Computed values

With optB88-vdW, we obtain for neutral antisite C on the Si sublattice (C_Si) in cubic Si4Ge3C (space group No. 215) (64-atom cell, from the pure elements) (remark: doubtful: it includes the strain energy of another functional's geometry) a formation energy of 2.06 eV. Calculations on the neutral N self-interstitial (N_i) in rhombohedral Zr3Si3N8 (space group No. 146) (28-atom cell, from the pure elements) with DFT-PBEsol (remark: doubtful) yield a formation energy of 2.58 eV. Calculations on a neutral Mo vacancy (V_Mo) in hexagonal TaMoSe4 (space group No. 187) (24-atom cell, from the pure elements) with r2SCAN+rVV10 (remark: doubtful: it includes the strain energy of another functional's geometry) yield a formation energy of 5.52 eV. With SevenNet-l3i5 (machine-learned potential), we obtain for a neutral Te vacancy (V_Te) in cubic BaSrMgTeO6 (space group No. 216) (40-atom cell, from the pure elements) a formation energy of 12.73 eV. With SevenNet-0 (machine-learned potential), we obtain for a neutral Pt vacancy (V_Pt) in isoferroplatinum (Pt3Fe) (32-atom cell, Fe-rich) a formation energy of 0.99 eV. With DFT-PBEsol, we obtain for a neutral O vacancy (V_O) (site 1 of 2) in hexagonal SiO2 (space group No. 182) (36-atom cell, Si-rich) (remark: doubtful: it includes the strain energy of another functional's geometry) a formation energy of 0.94 eV. Calculations on neutral antisite S on the Se sublattice (S_Se) in monoclinic Zn4S2SeTe (space group No. 6) (32-atom cell, from the pure elements) with DFT-PBE yield a formation energy of -0.08 eV. Calculations on the neutral Al self-interstitial (Al_i) in monoclinic Al5BP6 (space group No. 8) (36-atom cell, from the pure elements) with SCAN (remark: doubtful: it includes the strain energy of another functional's geometry) yield a formation energy of 1.49 eV. Experiment gives Ni (Fm-3m) a vacancy formation energy of 1.8 eV (by positron annihilation). With ADP (force field), we obtain for the neutral vacancy (V_Ni) in Ni (27-atom cell, from the pure elements) a formation energy of 1.65 eV. With DFT-PBE, we obtain for a neutral C vacancy (V_C) (site 1 of 6) in trigonal SnSiC2 (space group No. 156) (36-atom cell, from the pure elements) (remark: doubtful: it includes the strain energy of another functional's geometry) a formation energy of 1.00 eV. With DFT-PBEsol, we obtain for a neutral Nb vacancy (V_Nb) in rhombohedral Li2TaNbO6 (space group No. 148) (40-atom cell, from the pure elements) a formation energy of 18.50 eV. With DFT-PBE, we obtain for a neutral Br vacancy in rock-salt RbBr (space group Fm-3m) (32-atom cell, Br-rich) (remark: doubtful) a formation energy of 4.06 eV.